Simulation summary

Formula, Symmetry, Method, Volume per atom [Å^3/atom], lab value
HgMnS2, R-3m, r2SCAN meta-GGA, 22.1, -
MgTi4N5, Immm, r2SCAN meta-GGA, 9.5, -
BaAg2GeS4, I-42m, HSE06+D3, 22.5, volume 23.36 Å³/atom (diffraction)
α′-Ag3In, -, r2SCAN meta-GGA, 18.3, volume 17.79 Å³/atom (diffraction)
Mn3PdPt2Ni6, C2/m, HSE03, 13.5, -
Ba8CrNb7O28, Cm, r2SCAN meta-GGA, 20.1, -
LaMnZn11, C2/m, r2SCAN meta-GGA, 15.9, -
Rb2KIrBr6, Fm-3m, PBE0-1/3, 34.8, -
ordered W0.625Mo0.375, Im-3m, r2SCAN meta-GGA, 15.8, -
Hg2Ta2F11, C2/c, r2SCAN meta-GGA, 16.8, -
ZrGeO4 (zirconium orthogermanate), Cmmm, DFT (PBEsol), 11.1, ZrGeO4 (I41/a): volume 10.41 Å³/atom (diffraction)
CsNaLiH3, Cmcm, r2SCAN meta-GGA, 16.8, -
MnPd12Cu6, R-3, r2SCAN meta-GGA, 14.0, -
InSn3Sb, C2/m, r2SCAN+rVV10, 34.9, -
GeTaTe6, C2/m, r2SCAN+rVV10, 29.2, -
RhZnAl2, I-4m2, r2SCAN meta-GGA, 13.9, -
ordered Mg0.5Zn0.5Se, P-6m2, PET-MAD-S 1.6+D3(BJ) (machine-learned potential), 23.0, -
Ba2BiAlS5, Pnma, r2SCAN+rVV10, 26.8, -
MnPd14Sb, P4/mmm, r2SCAN meta-GGA, 15.2, -
SrNiSi2O6, C2/c, r2SCAN+U, 11.5, -
Ti12CoIn3, P4/mmm, r2SCAN meta-GGA, 17.9, -
TiCu3Au4, Pmma, r2SCAN meta-GGA, 15.1, -
A-type yttrium sesquioxide, P-3m1, r2SCAN meta-GGA, 13.5, "Y2O3 (Ia-3): volume 15.07 Å³/atom (298 K, diffraction)"
HfZr6In5, P2/m, r2SCAN meta-GGA, 22.1, -